Calculated properties

Q: What does r2SCAN give for Hf2ZrC2N [P-3m1]?
A: The lowest q = 0 optical phonon frequency ν_opt (minus sign if imaginary) is 98.63 cm^-1.

Task: estimate the r2SCAN result for ordered MoSb₀.₅P₀.₅ [#187] (on the lattice of Mo2AsP).
Answer: ρλ figure of merit for basal-plane transport 12.63 10⁻¹⁶ Ω m² and c-axis resistivity scaling figure of merit (ρ0λ) 7.877 10⁻¹⁶ Ω m²

In the lab, CrGeTe3 (R-3) shows an ordered moment of 3 μB (layered van der Waals crystal, ferromagnetic, single crystal, for Cr, 10 K, magnetization) and a net moment of 0.6 μB/atom (roughly, at 2 K, by SQUID magnetometry, on a single crystal).
Task: estimate the r²SCAN+rVV10 result for CrGeTe3 [R-3].
Answer: highest magnetic moment on any atom 3.20 μB, saturation magnetization 0.25 T and energy change from FM to the most stable non-FM ordering 2 meV per magnetic atom

Task: estimate the r2SCAN result for BePtMn₃ [#19].
Answer: atomic volume 14 Å³/atom

Task: estimate the r²SCAN+rVV10, averaged at 300 K result for Sn₂CsIBr₄ [#140].
Answer: average effective mass of holes 1.85 m₀

Q: What does PBEsol give for UBeO₄ [#63] (compare: mixture)?
A: The GGA-PBEsol atomic volume is 12.22 Å³/atom and the E_form at the PBEsol level is -2.872 eV atom⁻¹.

Task: estimate the r²SCAN+rVV10 result for MnThI6 [R-3].
Answer: highest magnetic moment on any atom 4.54 μB, saturation magnetization 0.00 T and energy change from FM to the most stable non-FM ordering -2 meV per magnetic atom

Task: estimate the linear response in PBEsol result for Pa2O2N [P-3m1].
Answer: electron-phonon coupling constant λ 0.32

Q: What does PBEsol give for Na₂Te [#225]?
A: The low-frequency dielectric constant is 8.

Q: What does PBEsol give for ordered Sc₀.₅In₀.₅N [#115] (+2% biaxial strain in the (001) plane)?
A: The bulk modulus B0 is 133 GPa.

Task: estimate the PBEsol result for marcasite RuP₂.
Answer: lowest q = 0 optical phonon frequency ν_opt (minus sign if imaginary) 191.3 cm^-1, orientation-averaged phonon thermal conductivity at 300 K 45.50 W m-1 K-1 and mean phonon thermal conductivity κph at 300 K, excluding phonon-isotope scattering 49.55 W m-1 K-1

Measurements on AgI (α, hexagonal, P63mc) find a density of 5.683 g/cm³ (293 K).
Q: What does r²SCAN+rVV10 give for AgI [#63]?
A: The density is 6.84 g/cm^3 and the energy relative to the most stable decomposition products is 14 meV per atom.

Q: What does r²SCAN+rVV10 give for NaAlPo2 [I4/mcm]?
A: The low-frequency dielectric constant is 17.

Task: estimate the PBE result for RhSi5C4 [P-4m2].
Answer: density 4.34 g/cm^3, energy relative to the most stable decomposition products 257 meV per atom, cohesive energy (E_coh) 6.07 eV atom⁻¹ and DOS at the Fermi level 0.43 per eV per atom

Task: estimate the r²SCAN+U+rVV10 result for TlMnO₄H₃ [#1].
Answer: density 5.58 g/cm^3

Task: estimate the r²SCAN, harmonic result for Li₄TeO₅ [#2].
Answer: r2SCAN frequency of the lowest optical mode at Γ (negative values denote imaginary frequencies) 83 cm^-1, max. phonon frequency at q = 0 (r2SCAN, without NAC) 744 cm^-1, r2SCAN frequency of the softest cell-doubling mode (imaginary shown as negative) -35 cm^-1, r2SCAN most negative phonon frequency (0 if no imaginary modes) -35 cm^-1 and r²SCAN maximum phonon frequency ω_max 797 cm^-1

Q: What does r2SCAN give for Rh₂BaB₂C [#139]?
A: The ΔEf is -0.3 eV atom⁻¹.

Q: What does r2SCAN give for ScSr₂KSe₄ [#13]?
A: The density is 4.19 g/cm^3, the energy relative to the most stable decomposition products is 78 meV per atom and the cohesive energy (E_coh) is 4.37 eV atom⁻¹.

Q: What does PBE give for PtThGe [#186]?
A: The magnetic moment is 0.0 μ_B/atom.

Q: What does r²SCAN+rVV10 give for Li2MnTe2 [P-3m1]?
A: The magnetic moment is 0.0 μ_B/atom.

Task: estimate the PBEsol result for SnGaAg [#160].
Answer: atomic volume 21 Å³/atom

Task: estimate the rVV10 result for a freestanding sheet of CdPbTe₂ [#186] (2 layers).
Answer: cleavage energy 1.0 J/m2

Task: estimate the PBE result for TaNb2 [I4/mmm].
Answer: c13 140.7 GPa, c33 262.5 GPa, c44 38.16 GPa, isotropic Poisson ratio (VRH) 0.381, speed of sound (longitudinal, polycrystalline) 4.652 km s⁻¹ and polycrystalline transverse sound velocity 2.040 km s⁻¹

Task: estimate the r2SCAN result for V₂NbO₆ [#136].
Answer: density 5.10 g/cm^3, cohesive energy (E_coh) 6.40 eV atom⁻¹ and DOS at the Fermi level 0.30 per eV per atom

In experiments on VB2 (P6/mmm), the volume is 7.82 Å³/atom (diffraction).
Task: estimate the r2SCAN result for VB₂ [#166].
Answer: atomic volume 8 Å³/atom

In the lab, unstrained Ta (Im-3m) shows a volume of 18.01 Å³/atom (diffraction).
Task: estimate the r2SCAN result for Ta [Im-3m] (+2% biaxial strain in the (001) plane).
Answer: atomic volume 18 Å³/atom

Q: What does PBEsol give for cubic RuSe₂ (at 1.5 GPa)?
A: The polycrystalline shear modulus in the Voigt-Reuss-Hill approximation is 104.7 GPa, the Young's modulus E in the Hill approximation is 260.1 GPa, the c11 is 358.2 GPa, the c12 is 73.73 GPa and the c44 is 85.07 GPa.

Task: estimate the G₀W₀@r²SCAN result for cubic perovskite CaRbH₃ (start: r²SCAN).
Answer: G0W0-corrected r2SCAN minimum direct band gap 6.22 eV and energy of the minimum direct gap above Eg in r²SCAN-based G₀W₀ 0.00 eV

Q: What does r²SCAN+rVV10 give for AlGeSe [#164]?
A: The density is 4.09 g/cm^3, the energy relative to the most stable decomposition products is 11 meV per atom and the cohesive energy (E_coh) is 4.08 eV atom⁻¹.

Experimentally, BiIn (P4/nmm) has a volume of 29.88 Å³/atom (diffraction).
Q: What does PBE give for BiIn [#129]?
A: The atomic volume is 31 Å³/atom.

Task: estimate the r2SCAN result for Rh₃EuB [#221].
Answer: density 10.44 g/cm^3, energy relative to the most stable decomposition products 29 meV per atom and cohesive energy (E_coh) 5.47 eV atom⁻¹

Task: estimate the PBEsol result for CuPdLa₂Ge₆ [#99].
Answer: calculated electronic band gap 0.0 eV